At the GGA-PBEsol level, MoTa₂N₃ [R32, No. 155] shows a volume of 10.4 Å³ per atom.

At the r²SCAN level, Ni₂SrSi [Pmmn, No. 59] shows a share of sunlight that a flat surface absorbs of 44 %, a plasmonic quality −ε1/ε2 at 800 nm of 0.15, a reflectance at 800 nm of 59 %, a transmittance of daylight through a film 10 nm thick of 32 % and a contrast of the reflectance between polarisations at 800 nm of 28 points.

According to linear response in r2SCAN, Sc₄TbS₅ [R3̄m, No. 166] has an electron-phonon coupling λ of 0.44.

At the PET-OMAD-S (machine-learned potential) level, W₃Mo [Fm3̄m, No. 225] shows a formation energy of 0.00 eV per atom.

According to r²SCAN, ScS [P-6m2] has a formation energy of -2.02 eV per atom. Experiment gives ScS (Fm-3m) a formation enthalpy of -413 kJ/mol (powder, 298 K, mass-loss Knudsen effusion).

According to HSEsol, In substituting for Sn in SnSeO4 [Pnma] (1 in 4) has a calculated gap between filled and empty levels of 1.296 eV, a net spin moment of the cell of 1 μB and a largest spin moment on one atom of 0.176 μB.

At the GGA-PBEsol level, HfNiGe [F-43m] (remark: doubtful) shows a static dielectric constant of 24.0.

At the GGA-PBEsol level, Mo₃Ta [P4/mmm, No. 123] shows a phonon-limited resistivity at 300 K of 4.4 μΩ cm.

According to r²SCAN, PtRhRe [Pnma, No. 62] has a formation energy of -0.18 eV per atom.

At the LDA level, ZnHgSSe [P3m1, No. 156] shows a volume of 22.9 Å³ per atom.

According to PBE disordered spins, mean field, AlMnCu₂ Heusler alloy (transition: Curie) has a mean-field Curie temperature from disordered spins of 1003 K.

At the r²SCAN level, Li₂BF₅ [I4₁/amd, No. 141] shows a formation energy of -3.15 eV per atom.